DFT results

We ran PBEsol+DMFT on Co₄Pd(101̄1) (R3̄m, rhombohedral) (4.4 Å film) and found that its theoretical bandgap is 0.0 eV. When silver indium selenide (Pna2₁, orthorhombic) is calculated with optB88-vdW (remark: doubtful: the gap is so narrow that the bands may be crossed or inverted), the theoretical bandgap is 0.1 eV. When AgInSe2 (I-42d) is measured, the band gap is 1.19 eV (optical transmission edge). We ran HSE06 hybrid DFT on MgNi₂O₃ (Immm, orthorhombic) and found that its theoretical bandgap is 3.5 eV. When Rb2MgPd2O6 (C2/m) is calculated with HSE06 hybrid DFT, the theoretical bandgap is 3.2 eV. When Ba₃Ge₂Mg (Ibam, orthorhombic) is calculated with HSE06 hybrid DFT, the theoretical bandgap is 0.5 eV. When As₂CuGaK₂ (P4₂/m, tetragonal) is calculated with DD-r²SCANH with spin-orbit coupling, the theoretical bandgap is 1.9 eV. We ran HSE06 hybrid DFT on Sr2Mn2CmO7 (I4mm) and found that its theoretical bandgap is 0.0 eV. When CaCrO₄·H₂O (Pbca, orthorhombic) is calculated with HSE06 hybrid DFT, the theoretical bandgap is 4.3 eV. We ran r2SCAN meta-GGA on Fe₁₀Nb₃Sn₅Ti₂ (Imm2, orthorhombic) and found that its theoretical bandgap is 0.0 eV. When ordered Hg₀.₂₅Zn₀.₇₅S₀.₅Te₀.₅ (R3m, rhombohedral) is calculated with SCAN0, the theoretical bandgap is 0.9 eV. We ran HSE06 hybrid DFT on S₂SeTl₆ (C2/m, monoclinic) and found that its theoretical bandgap is 0.0 eV. When Ba₂Bi₂O₅ (P2₁/c, monoclinic) (-0.75% uniaxial strain along [010]) is calculated with r²SCANh, the theoretical bandgap is 2.9 eV.